AgCs2F6Ni [Pmma, no. 51] by r²SCAN+U → volume per atom 15.9 Å3/atom
HfTiC [Cmmm] by PET-MAD-S 1.6 (machine-learned potential) → volume per atom 14.6 Å3/atom
Cl4Ti5 [P3m1, no. 156] by r²SCAN+D4 → volume per atom 18.8 Å3/atom
AsO6Sb3 [P-1, no. 2] by r²SCAN+rVV10 → volume per atom 16.6 Å3/atom
GeSi5 [I-4m2] by GFN1-xTB (tight binding) → volume per atom 22.3 Å3/atom
CaN2Ti [Pmmn, no. 59] by PBE → volume per atom 13.6 Å3/atom [lab value: volume = 13.41 Å³/atom (293 K, diffraction)]
HgSSe2Zn2 [I-4m2, no. 119] by PBEsol → volume per atom 23.3 Å3/atom
BiCl6Tl3 [P42/m, no. 84] by r²SCAN+rVV10 → volume per atom 29.0 Å3/atom
zinc-blende GaSb [F-43m], +1.5% biaxial strain in the (110) plane by PBE → volume per atom 31.0 Å3/atom
marcasite-type FeSe2 by LDA → volume per atom 15.5 Å3/atom [lab value: volume = 16.58 Å³/atom (diffraction)]
3C-SiC [F-43m], at 4 GPa by GFN1-xTB (tight binding) → volume per atom 11.1 Å3/atom [lab value: SiC (F-43m) at ambient pressure: volume = 10.35 Å³/atom (diffraction)]
La4Sn [I4/m, no. 87] by r²SCAN+rVV10 → volume per atom 32.3 Å3/atom